Simulation summary

According to r2SCAN+D3(BJ), Mg3ZnSn2O8 (space group R-3m) has a theoretical direct gap E_g,dir of 1.946 eV.
At the r²SCAN level, monoclinic AgTeO4 (space group P21/c) shows an elastic stiffness C11 of 157 GPa, an elastic stiffness C12 of 76.2 GPa, an elastic stiffness C13 of 85.0 GPa, an elastic stiffness C22 of 209 GPa, an elastic stiffness C23 of 122 GPa and an elastic stiffness C33 of 330 GPa.
At the r²SCAN level, orthorhombic Sc3Cu4Ge4 (scandium copper germanide) (space group Immm) shows an interband imaginary permittivity ε″ at 0.5 eV of 42, an interband imaginary permittivity ε″ at 0.75 eV of 20, an interband imaginary permittivity ε″ at 1 eV of 18, an interband imaginary permittivity ε″ at 1.25 eV of 17, an interband imaginary permittivity ε″ at 1.5 eV of 19 and an interband imaginary permittivity ε″ at 2 eV of 22.
At the r²SCAN level, orthorhombic intermetallic Pt2FeAl (space group Pmmn) shows an EFG tensor eigenvalue V_zz for Fe of -0.29 ×10²¹ V/m², an EFG tensor eigenvalue V_zz for Al of -0.24 ×10²¹ V/m², an EFG asymmetry parameter η at the Al site of 0.62, an Al NQCC (absolute value) of 0.842 MHz and an Al NQR frequency ν_NQR (highest line) of 0.237 MHz.
At the r²SCAN level, rhombohedral ordered GeTe0.5Se0.5 (space group R-3m) shows a bulk elastic modulus of 57 GPa. In the lab, GeTe0.5Se0.5 (alloy, R3m) shows a bulk modulus of 43 GPa (synchrotron powder XRD in a diamond anvil cell).
At the r²SCAN level, orthorhombic intermetallic MoPt3 (space group Pmmn) (ε_biax = -1.6% in the (100) plane) shows a minimum optical phonon frequency ω_min at the Γ point (imaginary modes negative) of 89.82 1/cm.
According to HSE06, the (111) surface of L12 Mn3Sb (space group Pm-3m) (4.3 Å film) has a theoretical electronic band gap of 0.00 eV.
At the r²SCAN level, trigonal intermetallic LaScZn2In2 (space group P3m1) shows a shortest Zn–In distance of 2.70 angstrom, a shortest Sc–Zn distance of 2.96 angstrom and a shortest La–Zn distance of 3.19 angstrom.
At the r2SCAN+rVV10 level, C8H12O4 (space group P-1) shows a volume per atom of 8.1 Å³ per atom. As measured, it has a volume of 9.38 Å³/atom (diffraction).
At the r²SCAN level, a crystalline Al3Hf electrode on a-ZrO2, with 2 interfacial O atoms per nm² (remark: a learned potential made the glass; this method failed its lab check) shows an effective work function of 3.435 eV.
At the HSE06+D3(BJ) level, trigonal ordered PtSe1.2Te0.8 (space group P3m1) (under uniaxial strain of +2.25% in the [11-20] direction) shows a mean density of states in a window of roughly ±0.4 eV centred on E_F of 0.240 states/eV per atom, a strain-induced change in total energy of 4.551 meV/atom and a uniaxial stress (tension positive) of 3.268 GPa.
According to GGA-PBEsol, trigonal intermetallic Hf5W4 (space group P-3m1) has a ΔE_f of 0.11 eV per atom.